According to PBE, zinc-blende InAs in F-43m has a theoretical Vickers hardness (Hv, empirical model) of 3.810 GPa, a longitudinal acoustic velocity (polycrystalline average) of 3.929 km s⁻¹, a S-wave velocity of the polycrystalline material of 2.179 km s⁻¹ and a θD from elastic constants of 233.5 K. In the lab, it shows a nanoindentation hardness of 5 GPa, a longitudinal speed of sound of 4.2 km/s, a transverse speed of sound of 2.35 km/s and a Debye temperature of 249 K (sphalerite, 0 K).
At the PBEsol level, AlB3N4 in Cm shows a theoretical Vickers hardness (Hv, empirical model) of 33.38 GPa, a longitudinal acoustic velocity (polycrystalline average) of 13.28 km s⁻¹, a S-wave velocity of the polycrystalline material of 8.041 km s⁻¹ and a θD from elastic constants of 1383 K.